First-principles data

Crystal; Space group; Case; Functional; Remark; Result; experimental value
CoCuAl2; Fm-3m, cubic; -; EAM (force field); -; incompressibility 81 GPa; -
trisodium vanadate; P-43n, cubic; -; DFT-PBE; -; mean atomic volume 14 Å³/atom; -
La4LuIrPb2; I4/mcm, tetragonal; -; DFT-r2SCAN; -; "maximum magnetic moment on an individual atom 0.22 μ_B; spontaneous magnetization 0.01 T; abs((N_↑ − N_↓)/(N_↑ + N_↓)) at E_F 58 %; min(E_non-FM) − E_FM 29 meV per magnetic atom"; -
Mg5Tl; Cm, monoclinic; -; DFT-r2SCAN; -; enthalpy of formation 0.0 eV atom⁻¹; -
ThCo2Al2; I4/mmm; -; DFT-r2SCAN; -; calculated energy band gap 0.0 eV; -
zinc-blende ZnTe; -; -; DFT-PBE; -; mean atomic volume 30 Å³/atom; volume = 28.22 Å³/atom (diffraction)
EuRh2H4; I4_1/a, tetragonal; -; DFT-r2SCAN; -; "crystallographic density D_x 8.39 g cm⁻³; cohesive energy of the solid 3.62 eV atom⁻¹; total density of states (TDOS) at E_F 0.31 per eV per atom"; -
NiSi2; Fm-3m; -; DFT (LDA); -; "near-Fermi-level density of states (DOS, window half-width ≈ 0.2 eV) 0.295 states/eV per atom; average Fermi velocity 6.775 10⁵ m/s"; -
CuBeScTe3; R3m, rhombohedral; -; DFT-HSE06; -; calculated energy band gap 0.9 eV; -
lithium tin trichloride; P6_3, hexagonal; -; r²SCAN+rVV10; -; "crystallographic density D_x 3.16 g cm⁻³; formation energy with respect to competing phases 38 meV/atom; cohesive energy of the solid 3.35 eV atom⁻¹"; -
zinc-blende GaAs; F-43m; at 2 GPa; GFN1-xTB (tight binding); -; mean atomic volume 23 Å³/atom; GaAs (F-43m) at ambient pressure: volume = 22.59 Å³/atom (diffraction)
SrCdGe2O6; R3; -; a calculation of effective masses (r²SCAN on HSE06's structure, without spin-orbit coupling); -; "lowest hole effective mass in any crystal direction 2.11 m0; m_h* along the heaviest direction 10.18 m0; separation ΔE between the top valence band and the next lower band at the hole band edge 0.28 eV; minimum interband spacing to the next-higher band over near-edge electron states 3.95 eV; minimum splitting between the top two valence bands near the VBM 0.03 eV"; -
Pm3SnSe2; Immm, orthorhombic; -; r²SCAN+rVV10; -; mean atomic volume 28 Å³/atom; -
Tl2NiPtO6; R3, rhombohedral; -; r²SCAN+U; -; "crystallographic density D_x 10.61 g cm⁻³; formation energy with respect to competing phases 81 meV/atom"; -
LiSr2CuH6; Pm-3m, cubic; -; DFT-HSE06; -; calculated direct gap E_g^dir 1.32 eV; -
ordered RbTa0.5Nb0.5O3; Ima2, orthorhombic; -; DFT-HSE06; -; calculated energy band gap 4.7 eV; -
Ta3V; Fm-3m, cubic; -; PET-OMAD-S (machine-learned potential); -; mean atomic volume 17 Å³/atom; -
DyRhBi; P-62m, hexagonal; -; DFT-r2SCAN; 4f moments left out; net magnetic moment μ 0.0 μ_B/atom; -
calcium chlorite; Ccce, orthorhombic; -; DFT-HSE06; -; calculated direct gap E_g^dir 4.33 eV; -
CrReO4; C2/m, monoclinic; -; r²SCAN+U; -; mean atomic volume 10 Å³/atom; volume = 10.23 Å³/atom (diffraction)
Mg3Cd; P63/mmc; -; DFT-r2SCAN; -; enthalpy of formation -0.1 eV atom⁻¹; formation enthalpy = -22.6 kJ/mol for Mg3Cd, or -0.0585 eV/atom (DO19)
CoBrCl; Pmm2, orthorhombic; -; r²SCAN+rVV10; -; E_exf 13.2 meV Å⁻²; -
tetragonal cesium hydrogen difluoride; -; -; DFT-PBEsol; -; electron effective mass 0.49 m0; -
chalcopyrite copper aluminium diselenide; -; -; DD-r²SCANH with spin-orbit coupling; -; calculated energy band gap 2.5 eV; band gap = 2.6 eV